Calculated properties

- Rh2Se4Zn (Fd-3m, cubic): r2SCAN with spin–orbit coupling (remark: The undoped crystal's own electrons and holes change the coefficient by 10 μV/K or more up to 10¹⁹ per cm³ at 600 K and up to 10²⁰ at 900 K, and the second set's often at heavier doping and lower temperature too. Those values, of which some even have their sign reversed, hang on the gap, and on giving electrons and holes the same relaxation time. r2SCAN usually makes a gap too narrow. HSE06 gives these bands a gap of 1.17 eV) intrinsic Seebeck coefficient at 300 K -736 μV/K, intrinsic Seebeck coefficient at 600 K -421 μV/K, intrinsic Seebeck coefficient at 900 K -327 μV/K
- KO6Os2 (I4_122, tetragonal): r2SCAN+rVV10 calculated density 6.73 g/cm3, energy relative to the most stable decomposition products 42 meV atom⁻¹, cohesive energy Ec 5.24 eV atom⁻¹, N(EF) 0.24 per eV per atom
- BaPd(010) [Cmcm] deposited on Y2GeO5(20-1) [C2/c]: r2SCAN+rVV10 (remark: this method failed a lab check: work of separation) work per unit area to separate the interface into two free surfaces 0.66 J/m^2
- AsGe5Te4 (I4/mmm, tetragonal): r2SCAN+rVV10 absorption cross section per unit volume of a small sphere in water from 400 to 700 nm 6.2 μm²/μm³, absorption cross section per unit volume of a small sphere in water from 700 to 1350 nm 1.2 μm²/μm³
- SrPd4Si4 (I4/m): r2SCAN ρλ product along the least favorable axis 59.6 ×10⁻¹⁶ Ω m²
- BAs(110) [F-43m] deposited on ZrO2(001) [P4_2/nmc]: r2SCAN+rVV10 with HSE06 band edges valence band offset of the film with respect to the substrate 4.63 eV, conduction band offset of the film with respect to the substrate 0.69 eV
- C22H30N4O6 (P-1, triclinic): r2SCAN+rVV10 shifted to the HSE06 gap long-wavelength index of refraction 1.86, clamped-ion dielectric permittivity ε(∞) 3.46, real part of the complex refractive index at 589 nm 2.05, double refraction at long wavelengths 0.666, Δn at 589 nm 1.069, threshold energy for direct absorption of 1 per micrometer 2.77 eV
- Y2MoO3(SeO3)3 (P-1), Y vacancy, site 2i at 0.27 0.36 0.49: r2SCAN with HSE06 band edges (remark: further charges may be stable) number of unpaired spins in charge state +1 0.00, number of unpaired spins in charge state -1 0.00, number of unpaired spins in charge state -2 1, number of unpaired spins in charge state -3 0.00
- N3S3Sc4Ti2 (C2/c, monoclinic): r2SCAN number of electrons in occupied 3d states per Sc atom 1.7, scandium 3d band centre (filled states only, Fermi level at zero) -3.37 eV, number of electrons in occupied 3d states per Ti atom 2.6, titanium 3d band centre (filled states only, Fermi level at zero) -2.61 eV, number of electrons in occupied 2p states per N atom 4.2, nitrogen 2p band centre (filled states only, Fermi level at zero) -4.50 eV
- CrPd5Te (P4/mmm, tetragonal), at p = 8 GPa: r2SCAN N(E) within ~0.4 eV of EF 0.656 states/eV per atom, maximum site-projected spin moment 3.657 μ_B
- B2 NiMn (Pm-3m), +4.5% uniaxial strain along [111]: r2SCAN+rVV10 calculated E_gap 0.00 eV [measured: unstrained NiMn (L1_0, P4/mmm): band gap 0 eV (a metal, no gap)]
- β-copper pyrovanadate: HSE06 maximum magnitude of the atomic-sphere moment μ(Cu) 0.76 μ_B [measured: Cu2V2O7 (Fdd2): ordered moment 0.93 μB (for Cu, neutron diffraction)]
- PaS3Tl (R-3, rhombohedral): r2SCAN+rVV10 elastic stiffness constant C15 2.5 GPa
- Ti3O3N2 (Cmcm), Cr on Ti's site, site 8f at 0 0.14 0.55, in equilibrium with the phases into which the crystal would decompose: r2SCAN with HSE06 band edges formation energy at the VBM for charge state +2 -0.51 eV, formation energy at the VBM for charge state 0 1.17 eV, formation energy at the VBM for charge state -1 2.53 eV
- As3Cs3In2 (C2/m, monoclinic): r2SCAN+rVV10 formation energy from the elements -0.60 eV atom⁻¹
- AlSn2Y (P4/mmm, tetragonal): r2SCAN lightness in the CIE L*a*b* color space 87, a* coordinate in CIELAB color space 1, b* value 1, CIELAB chroma C* 2
- strontium stannate (Imma, orthorhombic), Rb_{Sr}, 1/6 substitution: r2SCAN ΔE_sub 5.31 eV
- BaCu2Pt3 (P6/mmm, hexagonal): PBEsol with spin–orbit coupling Eliashberg coupling constant λ 0.24, partial λ of the lowest three phonon branches relative to λ_tot 29 %, superconducting critical temperature Tc 0.00 K, superconducting critical temperature Tc (anisotropic calculation) 0.00 K, renormalized Sommerfeld coefficient γ0(1 + λep) 8.2 mJ/(K² mol of formula units), density of states at the Fermi level for both spins 0.47 per eV per atom
- Hf2Ti3Zr2 (C2/m, monoclinic): r2SCAN size of the Zr NMR quadrupolar coupling CQ 18.5 MHz, frequency of the uppermost Zr NQR line 5.29 MHz
- CsP3Si2 (C2/c, monoclinic): r2SCAN E above hull 0.0 meV atom⁻¹, cohesive energy Ec 3.81 eV atom⁻¹, calculated density 3.17 g/cm3
- BKLi2N2 (I4/mmm, tetragonal): r2SCAN calculated lowest direct bandgap 4.40 eV
- Ca6S2Se3 (C2/m, monoclinic): LDA (remark: doubtful: it includes the strain energy of another functional's geometry) mixing enthalpy with respect to C2/m Ca6S5 and C2/m Ca6Se5 6.196 meV atom⁻¹
- CsKMnCl4 (P21/m): HSE06 maximum magnitude of the atomic-sphere moment μ(Mn) 4.28 μ_B
- CdNa2S4Sn (I-4, tetragonal): HSE06 calculated lowest direct bandgap 2.97 eV
- SmAgUO5 (P-1): r2SCAN (remark: 4f moments left out) total magnetic moment per atom 0.00 μB/atom
- Ag2Hg2S5Sc2Te (P1, triclinic): r2SCAN formation energy from the elements -0.88 eV atom⁻¹
- InO6Sc3 (R-3, rhombohedral): PET-MAD-S 1.6 (machine-learned potential) lowest zone-center optical phonon frequency (negative if imaginary) 137.6 1/cm, directionally averaged lattice thermal conductivity κL at 300 K 9.490 W/(m K), 300 K lattice thermal conductivity (LTC) transverse to the c axis 10.86 W/(m K), c-axis phonon thermal conductivity κph at T = 300 K 6.755 W/(m K), mean phonon thermal conductivity κph at 300 K, excluding phonon-isotope scattering 9.496 W/(m K)
- Ta2Ni(110) [I4/mcm] deposited on W(110) [Im-3m]: r2SCAN+rVV10 work per unit area to separate the interface into two free surfaces 5.54 J/m^2, shortest distance across the interface 2.55 Å, work function difference (film minus the substrate) -1.04 eV
- HZO (P2_1/c, monoclinic), temperature: 300: Boltzmann equation in the hybrid HSE06 average κL at 300 K (HSE06, BTE) 15.19 W/(m K), min. principal κL (300 K, BTE, HSE06) 13.50 W/(m K), max/min LTC anisotropy at 300 K (DFT-HSE06 + BTE) 1.34, average phonon broadening relative to mode frequency at 300 K from the BTE with the HSE06 hybrid functional 1.69 %, off-diagonal share of the lattice thermal conductivity at 300 K in an HSE06 BTE calculation 2.67 %
- Mg3RhSn2 (Immm, orthorhombic): r2SCAN mean Bader effective charge QB of Mg 1.54 e, mean Bader effective charge QB of Rh -1.73 e, mean Bader effective charge QB of Sn -1.45 e
- calcium selenate (I4_1/amd, tetragonal): r2SCAN (remark: doubtful) hole conductivity effective mass (directional harmonic mean) 3.366 m0
- AlRu3Sc2 (Cmmm, orthorhombic): PET-MAD-S 1.6 (machine-learned potential) Hill shear modulus 69.01 GPa, VRH Young's modulus 180.0 GPa, Poisson's ratio νH in the Hill approximation 0.304, vL (polycrystal) 5.692 km s⁻¹, S-wave velocity of the polycrystalline material 3.019 km s⁻¹, Debye temperature from elastic constants 404.1 K